DFT results

r2SCAN+rVV10 run on SnSi13 (R3m) finished: E_f = 0.05 eV per atom
r2SCAN+U run on PuIn₂Ba₃O₉ (P3̄m1) finished: E_f = -2.69 eV per atom
DFT (r2SCAN) run on AlAgS₂ (P3m1) finished: E_f = -0.84 eV per atom
r2SCAN+rVV10 run on chalcopyrite GaCuSe₂ (I4̄2d) finished: E_f = -0.56 eV per atom; vs experimental value: formation enthalpy -316.6 kJ/mol
DFT (r2SCAN) run on Zr2Pt2SnGe (Pm) finished: E_f = -1.12 eV per atom
DFT (r2SCAN) run on IrRuTiMg (F4̄3m) finished: E_f = -0.62 eV per atom
r2SCAN+rVV10 run on CuNOF₄ (C2/m) finished: E_f = -1.22 eV per atom
r2SCAN+rVV10 run on Au₂SbO₃ (P2₁/c) finished: E_f = -0.85 eV per atom
DFT (r2SCAN) run on Cr₂VSi (P4₂/mmc) finished: E_f = -0.31 eV per atom
r2SCAN+rVV10 run on Ru₂TiP₃ (P2₁2₁2₁) finished: E_f = -0.81 eV per atom
hybrid DFT (HSE06) run on Sc2ZrRu3Si3 (Amm2) finished: E_f = -1.10 eV per atom
DFT (PBE) run on Sc5Ga3 (P63/mcm) finished: E_f = -0.52 eV per atom; vs experimental value: formation enthalpy -475.2 kJ/mol (powder, 298 K, direct synthesis calorimetry)